{"compound": "BaCa₂Sb₂", "space_group": "P3̄m1", "method": "HSE06", "computed E_gap [eV]": 1.73}
{"compound": "CuScSe₂", "space_group": "P6₃mc", "method": "HSE06", "computed E_gap [eV]": 1.53}
{"compound": "CF₂", "space_group": "Pnma", "method": "HSE06", "computed E_gap [eV]": 6.92}
{"compound": "KLiCuF5", "space_group": "Amm2", "method": "HSE06", "computed E_gap [eV]": 2.27}
{"compound": "cubic CoZrF₆", "space_group": "Fm3̄m", "method": "r2SCAN", "computed E_gap [eV]": 1.82}
{"compound": "PbTiSiO5", "space_group": "Fmmm", "method": "HSE06", "computed E_gap [eV]": 3.86}
{"compound": "Li₄PbO₄", "space_group": "Cmcm", "method": "HSE06", "computed E_gap [eV]": 3.14}
{"compound": "MgLi2In", "space_group": "Fm-3m", "method": "PBEsol", "computed E_gap [eV]": 0.00}
{"compound": "CdCSe₃", "space_group": "R3̄c", "method": "PBE0@PBE", "computed E_gap [eV]": 1.68}
{"compound": "PtCu₂Al", "space_group": "Fm3̄m", "method": "PBE", "computed E_gap [eV]": 0.00}
{"compound": "Y₂Ni₂In", "space_group": "Cmmm", "method": "r2SCAN+rVV10", "computed E_gap [eV]": 0.00}
{"compound": "LuHf₂TaO₈", "space_group": "Fmm2", "method": "HSE06", "computed E_gap [eV]": 5.79}
{"compound": "K₃Au₃Bi₂", "space_group": "R3̄m", "system": "start: HSE06", "method": "GW (G₀W₀@HSE06)", "computed E_gap [eV]": 1.42}
{"compound": "V2Mn3CoGa2", "space_group": "R3m", "method": "revTPSS", "remark": "doubtful", "computed E_gap [eV]": 0.00}
{"compound": "Cs₃P₇", "space_group": "R3", "method": "HSEsol", "computed E_gap [eV]": 1.99}
{"compound": "NaHg₂", "space_group": "Fd3̄m", "method": "LDA", "computed E_gap [eV]": 0.00, "measured": "NaHg2 (hexagonal, P6/mmm): band gap = 0 eV (a metal, no gap)"}
{"compound": "HgAl2Te4", "space_group": "I-4", "method": "SCAN", "computed E_gap [eV]": 1.34}
{"compound": "IrSi₃P₃", "space_group": "Cm", "system": "start: r²SCAN", "method": "GW (G₀W₀@r2SCAN)", "computed E_gap [eV]": 1.92, "measured": "smallest direct gap = 1.8 eV (powder, diffuse reflectance)"}
{"compound": "LiMgInTeO₆", "space_group": "R3", "method": "HSE06", "computed E_gap [eV]": 3.98}
{"compound": "Li₄Ag₂BiSb", "space_group": "P4̄m2", "system": "1 + 1 superlattice", "method": "rSCAN", "computed E_gap [eV]": 0.00}
{"compound": "BaSiN₂", "space_group": "Cmce", "method": "LDA", "computed E_gap [eV]": 2.97, "measured": "band gap = 4.1 eV (powder, diffuse reflectance)"}
{"compound": "wurtzite BN", "system": "-1.2% biaxial strain in the (10-10) plane", "method": "HSE06@PBE", "computed E_gap [eV]": 6.51, "measured": "unstrained BN (h-BN, P63/mmc): band gap = 6.1 eV"}
{"compound": "AuAlGeSe₄", "space_group": "I4̄", "method": "HSE06", "computed E_gap [eV]": 1.95}
{"compound": "ordered ZnS₀.₅Se₀.₅", "space_group": "P4̄m2", "system": "-1% biaxial strain in the (001) plane", "method": "r2SCAN+rVV10", "computed E_gap [eV]": 2.16}